Si₂Te (space group Pmmn) by r2SCAN+rVV10 → modulus of rigidity 30 GPa, modulus of elasticity 72 GPa
LiCo₈O₁₆ (space group P-1) by r2SCAN+U+rVV10 → modulus of rigidity 45 GPa, modulus of elasticity 114 GPa
Cs₂Se₃ (space group Cmc2₁) by r2SCAN+rVV10 → modulus of rigidity 8 GPa, modulus of elasticity 19 GPa
Ta₆NbIr (space group Cmmm) by DFT-r2SCAN → modulus of rigidity 57.4 GPa, modulus of elasticity 158 GPa, Poisson ratio 0.38, ρ 16.4 g/cm³, modulus of hydrostatic compression 219 GPa, A^U 0.16
GdCuO2 (space group R-3m) by DFT-r2SCAN → modulus of rigidity 33 GPa, modulus of elasticity 90 GPa
BaPtZn₂ (space group Cmcm) by DFT-r2SCAN → modulus of rigidity 22.2 GPa, modulus of elasticity 58.6 GPa, Poisson ratio 0.32, ρ 8.22 g/cm³, modulus of hydrostatic compression 53.1 GPa, A^U 0.76
Ca₂Sn₃O₈ (space group R-3m) by DFT-r2SCAN → modulus of rigidity 56 GPa, modulus of elasticity 145 GPa
LiBeBO3 (space group P-1) by DFT-r2SCAN → modulus of rigidity 54 GPa, modulus of elasticity 138 GPa
Pd₂Au₂Al (space group I4/mmm) by DFT-r2SCAN → modulus of rigidity 39.2 GPa, modulus of elasticity 109 GPa, Poisson ratio 0.39, ρ 13.5 g/cm³, modulus of hydrostatic compression 163 GPa, A^U 0.78
CrPd6Pt (space group P4/mmm) by DFT-r2SCAN → modulus of rigidity 58.0 GPa, modulus of elasticity 158 GPa, Poisson ratio 0.36, ρ 12.4 g/cm³, modulus of hydrostatic compression 187 GPa, A^U 1.3
wurtzite MgSe (space group P6₃mc) by r2SCAN+rVV10 → modulus of rigidity 16.8 GPa, modulus of elasticity 45.4 GPa, Poisson ratio 0.35, ρ 3.29 g/cm³, modulus of hydrostatic compression 50.9 GPa, A^U 0.08 [experiment: MgSe (Fm-3m): bulk modulus 62.8 GPa (powder, energy-dispersive X-ray diffraction under pressure); MgSe (phase not stated): density 4.21 g/cm³]
CaO₂ (space group P3₁21) by r2SCAN+rVV10 → modulus of rigidity 45 GPa, modulus of elasticity 118 GPa